Formula & Space group & System & Functional & Remark & Result & observed \\
\hline
Hf3Ni4Sn4Zr & P-43m, #215 & - & PET-OMAD-S (machine-learned potential) & - & transverse sound velocity vt of the polycrystalline aggregate 2.649 km s⁻¹; Debye temperature from elastic constants 331.8 K & - \\
berndtite (S2Sn) & P-3m1, #164 & - & r²SCAN+rVV10 & - & magnetic moment per atom 0.00 μB/atom & - \\
pyrargyrite Ag3S3Sb & - & - & r²SCAN & - & electron density-of-states effective mass 0.94 m0; electron effective mass in the lightest direction 0.43 m0; electron effective mass in the heaviest direction 0.46 m0; splitting between the lowest and next conduction bands at the conduction band minimum 0.57 eV; m*_DOS,h 0.55 m0; mh* along the lightest direction 0.44 m0 & - \\
BeCs2S4Ti & Fddd, #70 & - & GGA-PBE & - & calculated density 3.01 g/cm³; formation energy with respect to competing phases -23 meV/atom; E_coh 4.19 eV atom⁻¹ & - \\
La2LiO6Ta & C2/m, #12 & - & an optimally tuned hybrid (PBE-based, with a spin-orbit correction) & - & theoretical difference between the minimum direct gap and the fundamental gap with the optimally tuned hybrid functional 0.14 eV & - \\
Co2Mg2Y & Cmcm, #63 & - & r²SCAN & - & calculated density 4.39 g/cm³; E_coh 3.48 eV atom⁻¹; D(EF) 0.66 per eV per atom & - \\
Cl6TaTl & C2/c, #15 & - & rev-vdW-DF2 & - & calculated density 4.72 g/cm³; formation energy with respect to competing phases -50 meV/atom & - \\
Cs2CrF4 & P21/c & - & r²SCAN+U+rVV10 & the magnetic order is undecided & maximum local moment m_max 3.00 μ_B; saturation magnetization 0.00 T; min(E_non-FM) − EFM 0.0 meV per magnetic atom & - \\
ZrCr3N4 & Cmmm & - & PET-OMat-S (machine-learned potential) & - & softest optical mode frequency at q = 0 (negative if unstable) 119.1 cm⁻¹ & - \\
L10 AlTi & - & at 15 GPa & EAM (force field) & - & softest optical mode frequency at q = 0 (negative if unstable) 226.3 cm⁻¹ & - \\
HfTiO4 & I-4m2 & +0.5% biaxial strain in the (110) plane & RPBE & doubtful & hole eff. mass (directional harmonic avg.) 2.804 m0 & - \\
Heusler Co2MnSi & - & - & r²SCAN & - & calculated density 7.66 g/cm³; formation energy with respect to competing phases -122 meV/atom; E_coh 4.83 eV atom⁻¹; D(EF) 0.28 per eV per atom & - \\
C2F2O6Pb3 & C2, #5 & - & HSE & - & theoretical E_gap 5.16 eV & - \\
HfSeTe & P3m1, #156 & - & optB86b-vdW & - & atomic volume 27.8 A^3/atom & - \\
N2SiZn & P3m1, #156 & -1% (0001) biaxial strain & mBJ & - & hole eff. mass (directional harmonic avg.) 0.863 m0 & - \\
c-BN & - & - & GGA-PBEsol & - & electron effective mass 0.38 m0 & - \\
FK & Fm-3m, #225 & at 9 GPa & GW (G0W0@PBE) & - & theoretical min. direct gap 10.83 eV & FK (Fm-3m) at ambient pressure: band gap = 10.9 eV \\
TlBa2BiS4 & C2/m & - & r²SCAN+rVV10 & - & electron effective mass 0.34 m0 & - \\
Cr3GaN & P-4m2 & - & r²SCAN & - & maximum local moment m_max 2.43 μ_B; saturation magnetization 0.00 T; absolute spin polarisation at the Fermi level 0.0 %; min(E_non-FM) − EFM -235 meV per magnetic atom & - \\
BaLi6Zn2 & R-3m, #166 & - & r²SCAN & - & formation energy -0.03 eV atom⁻¹ & - \\
HfVMoC2 & R3m & - & LDA & doubtful: it includes the strain energy of another functional's geometry & formation energy -0.50 eV atom⁻¹ & - \\
Co12Cu3Fe2La2 & R3m, #160 & - & r²SCAN & - & maximum local moment m_max 2.97 μ_B; saturation magnetization 1.14 T; absolute spin polarisation at the Fermi level 44 %; min(E_non-FM) − EFM 94.6 meV per magnetic atom & - \\
InGa2AsP2 & C2 & - & HSE & - & theoretical E_gap 1.76 eV & - \\
AgAlTi2 & P3m1, #156 & - & PET-MAD-S 1.6 (machine-learned potential) & - & atomic volume 16.9 A^3/atom & - \\
B2PSb & R3m, #160 & uniaxially strained by +3% along [0001], zero transverse strain & GGA-PBEsol & - & strain-induced change in total energy 12.36 meV/atom; stress along the uniaxial loading direction (positive for tension) 8.819 GPa & - \\
As2Ga2Si & Imm2, #44 & - & r²SCAN & - & formation energy -0.33 eV atom⁻¹ & - \\
WC-type NNb & - & - & r²SCAN & - & width of the photon-energy interval showing hyperbolic behaviour 0.00 eV; chroma in the L*a*b* color space 2; CIE L* 72; a* (CIE 1976 L*a*b*) 0.00; b* component in CIE L*a*b* color space -2; solar absorptance of a flat surface 57 % & - \\
ordered WS1.5Te0.5 & Pmn2_1, #31 & sheet, 1-layer & r²SCAN+D3(BJ) & - & energy of cleavage 0.47 J/m² & - \\
AgF6Sb & R-3, #148 & - & HSE & - & theoretical minimum direct band gap 3.81 eV & - \\
CsCl-type AlNi & - & - & GGA-PBE & - & magnetic moment per atom 0.00 μB/atom & - \\
La4O4Te3I4 & P2 & - & r²SCAN+rVV10 & without LO-TO splitting & maximum zone-center phonon frequency (no LO-TO splitting) 519 cm⁻¹ & - \\
MgO & Fm-3m, #225 & - & PBE0 & - & theoretical maximum gap around the Fermi energy 7.426 eV; theoretical gap between the highest occupied and lowest unoccupied levels 7.426 eV & band gap = 7.8 eV (magnesia) \\